Computed values

| Crystal | Symmetry | System | experiment | Theory | Remark | Result |
|---|---|---|---|---|---|---|
| Ca2ZnPuO6 | #14 | - | - | r2SCAN+U | - | distance to the convex hull 55 meV per atom; theoretical density 6.36 g/cm³ |
| Fe2Pd3 | #63 | parallel spin configuration | - | r2SCAN | - | total magnetic moment per atom 1.47 μB per atom |
| CsInBr3 | #148 | - | - | r2SCAN | - | calculated E_gap 1.14 eV |
| FeTaSe3 | #36 | - | - | r2SCAN+rVV10 | - | worst-axis ρ_0λ 590 ×10⁻¹⁶ Ω m² |
| Tl3AgBe2F8 | #164 | - | - | r2SCAN shifted to the HSE06 gap | - | static refractive index n(0) 1.74; high-frequency dielectric constant 3.01; real refractive index (589 nm) 1.76; birefringence in the long-wavelength limit 0.008; birefringence (λ = 589 nm) 0.010; V_d 36 |
| LiTlCl4 | #12 | 2D form, 2-layer | - | MACE-MPA-0+D3(BJ) (machine-learned potential) | - | cleavage energy E_cl 0.18 J m-2 |
| Sn2OF2 | #137 | - | - | WC | doubtful: it includes the strain energy of another functional's geometry | ΔE_f -1.83 eV/atom |
| AlBN2 | #156 | - | - | PBEsol+SOC | - | calculated E_gap 4.03 eV |
| Sr8CuZn2 | #2 | - | - | r2SCAN | - | average QTAIM charge of Sr 0.95 e; average QTAIM charge of Cu -2.71 e; average QTAIM charge of Zn -2.44 e |
| Hf3ZrPd2 | P4mm | - | - | PBEsol | - | bulk modulus B 145 GPa |
| RbZnPO4 (rubidium zinc phosphate) | #4 | - | - | r2SCAN | - | volume per atom 15.3 Å3/atom |
| CaLa2Pt2PdSn3 (1 1 0) surface | #38 | slab thickness = 7.9 Å | - | PBEsol | doubtful | near-Fermi-level density of states (DOS, window half-width ≈ 0.2 eV) 0.539 states/eV per atom |
| fibrous red phosphorus | #2 | germanium substitutional, lattice site 2i, frac. coords [0.29, 0.37, 0.33] | - | r2SCAN+rVV10 with HSE06 band edges | - | (+/0) CTL above the VBM 0.44 eV; (+/0) CTL below the CBM 1.90 eV; (0/−) CTL above the VBM 1.10 eV; (0/−) CTL below the CBM 1.25 eV |
| BaCa2O3 | #164 | - | - | MACE-MPA-0 (machine-learned potential) | - | volume per atom 16.5 Å3/atom |
| Ag2BeSiTe4 | I-4 | - | - | HSE06 | - | calculated E_g^dir 1.86 eV |
| VCrRuGa | #216 | - | - | r2SCAN | - | first-neighbor distance r(Cr–Ga) 2.59 Å; first-neighbor distance r(V–Cr) 2.59 Å; first-neighbor distance r(V–Ru) 2.59 Å |
| AgGaS2 (silver gallium sulfide) | #14 | - | AgGaS2 (I-42d): volume 21.15 Å³/atom (diffraction) | r2SCAN | - | volume per atom 21.3 Å3/atom |
| MgMoO4·H2O | P-1 | Al on Mg's site, in the growth that favours it most | - | r2SCAN with HSE06 band edges | further charges may be stable | formation energy at the VBM for charge state +1 -2.84 eV; formation energy at the VBM for charge state 0 2.03 eV |
| Sb2AsS2 | #12 | substitutional aluminum on the arsenic site, sublattice concentration 1/6 | - | rVV10 | - | substitutional energy 0.64 eV |
| Ca3Au4In4 | #71 | - | - | r2SCAN | - | reflectance trough wavelength 490 nm; reflectivity at the dip wavelength 52 % |
| Sr2DyNbO6 | #14 | substitutional zirconium on the dysprosium site, at the allowed chemical potentials that minimize its formation energy | - | r2SCAN with HSE06 band edges | further charges may be stable | defect formation energy with E_F halfway between the VBM and CBM -1.71 eV |
| BaLa5S8 | #82 | - | - | r2SCAN | - | number of electrons in occupied 5p states per Ba atom 5.9; centroid of the occupied Ba 5p PDOS (E_F = 0) -14.24 eV; number of electrons in occupied 5d states per La atom 1.8; number of electrons in occupied 4f states per La atom 0.2; centroid of the occupied La 4f PDOS (E_F = 0) -3.38 eV; number of electrons in occupied 3p states per S atom 4.7 |
| FePt3Cu | #15 | - | - | r2SCAN | - | modulus of the Fe atomic spin moment with SO coupling 3.41 μ_B; net spin magnetic moment including spin–orbit interaction 4.05 μB per formula unit |
| MgBeGe2P4 | #82 | - | - | B3LYP | - | static ε_r 10.5 |